DFT results

[r2SCAN+rVV10] Si2O3Br2 (space group Ccc2): net spin moment = 0.00 μ_B/atom
[r2SCAN+rVV10] BaIn4 (space group I4/mmm): heat of formation = -0.52 eV per atom
[r2SCAN+U] CaTi2O4 (space group I41/a): net spin moment = 0.00 μ_B/atom
[r²SCAN] DyIr3B2 (space group P6/mmm): heat of formation = -0.77 eV per atom
[MACE-MPA-0 (machine-learned potential)] shandite-type Ni3Sn2S2: volume = 16.4 Å³ per atom; vs experiment: volume 16.19 Å³/atom (diffraction)
[HSE06@PBE] PbAs2O6 (space group #162), keeping the PbSb2O6 lattice: theoretical lowest direct band-gap energy E_dir = 2.236 eV
[r²SCAN] LiCa3Ag2Pb3 (space group #187): volume = 25.8 Å³ per atom
[r2SCAN+rVV10] Ga2TeS2 (space group I41md): crystallographic density D_x = 4.33 g cm⁻³, decomposition energy ΔE_d (compound minus competing phases) = -18 meV per atom, E_coh = 3.61 eV per atom
[r²SCAN] Ba2BiAt (space group #166): net spin moment = 0.00 μ_B/atom
[r²SCAN] GdYSc4Al4 (space group P-421m): crystallographic density D_x = 3.90 g cm⁻³, decomposition energy ΔE_d (compound minus competing phases) = 35 meV per atom, E_coh = 4.24 eV per atom, DOS(E_F) = 0.58 per eV per atom
[r2SCAN+rVV10] Au3VTe4 (space group #215): heat of formation = -0.14 eV per atom
[LDA] MgHCl (space group #129): inverse absorption coefficient α⁻¹ at 30.4 nm from time-dependent density functional theory = 317.3 nm, inverse absorption coefficient α⁻¹ at 58.4 nm from time-dependent density functional theory = 19.9 nm, TDDFT reflectance at 30.4 nm = 0.18 %, TDDFT reflectance at 58.4 nm = 5.6 %, α⁻¹(30.4 nm)/α⁻¹(58.4 nm) = 16.0
[r2SCAN, averaged at 300 K] rutile-type ZrO2: average effective mass of holes = 1.95 m0
[r2SCAN+D4] HgIBr (space group #198): heat of formation = -0.40 eV per atom
[r2SCAN+U] MnSn2F6 (space group P42/m): heat of formation = -2.53 eV per atom
[r²SCAN] Cd3HgTe2Se2 (space group #6): hole effective mass m_h* harmonically averaged over directions = 0.153 m0
[LDA (VWN)] Ta2W3 (space group #166): near-Fermi-level density of states (DOS, window half-width ≈ 0.2 eV) = 0.409 states/eV per atom
[GGA-PBEsol] Na2CO3 (space group #12) (remark: doubtful): hole effective mass m_h* harmonically averaged over directions = 2.946 m0
[r²SCAN] LiRh2OsO6 (space group #31): crystallographic density D_x = 7.88 g cm⁻³, decomposition energy ΔE_d (compound minus competing phases) = 80 meV per atom, E_coh = 4.92 eV per atom, DOS(E_F) = 0.11 per eV per atom
[GGA-PBEsol] ScAlN2 (space group #123), under uniaxial strain of -0.5% in the [110] direction: hole effective mass m_h* harmonically averaged over directions = 0.267 m0, Hill-averaged shear modulus G_H = 179.6 GPa, Hill-averaged Young's modulus = 427.2 GPa, energy difference ΔE with respect to the unstrained lattice = 0.311 meV per atom, uniaxial stress (+ tensile, − compressive) = -1.883 GPa
[r2SCAN+U] Cs2NaMnF6 (space group #139): rigidity modulus = 21.2 GPa, elastic modulus = 54 GPa
[HSE] Cs2NaSbCl6 double perovskite (space group Fm-3m): theoretical minimum vertical gap between the valence and conduction bands = 4.07 eV
[GGA-PBE] 2H-AuAlO2 (space group #194): heat of formation = -1.85 eV per atom
[r²SCAN] CuNbS2 (space group P-3m1): crystallographic density D_x = 5.40 g cm⁻³, E_coh = 4.87 eV per atom, DOS(E_F) = 0.38 per eV per atom
[r2SCAN+rVV10] CuFe2O2F4 (space group #136): crystallographic density D_x = 4.85 g cm⁻³, decomposition energy ΔE_d (compound minus competing phases) = 42 meV per atom, E_coh = 4.60 eV per atom
[GGA-PBEsol] ZrCl, 2D form, parallel bilayer, Cl-on-Cl stacking (remark: doubtful): near-Fermi-level density of states (DOS, window half-width ≈ 0.2 eV) = 0.251 states/eV per atom
[LDA] Zr10Au3Al3 (space group #42): volume = 19.4 Å³ per atom
[HSE] SrCuFeF7 (space group C2/c): theoretical energy gap = 4.33 eV
[GGA-PBEsol] GaP: volume = 20.6 Å³ per atom; vs experiment: volume 20.24 Å³/atom (diffraction)
[r²SCAN] Li2WO4 (space group #82): crystallographic density D_x = 4.65 g cm⁻³, E_coh = 5.58 eV per atom
[r²SCAN] fcc Ir (space group Fm-3m), neutral H interstitial, 27-atom cell, from the pure elements (remark: doubtful: it includes the strain energy of another functional's geometry): defect formation enthalpy ΔH_f = 1.04 eV
[HSE] Pb2OsBr6 (space group P21/c): theoretical energy gap = 1.87 eV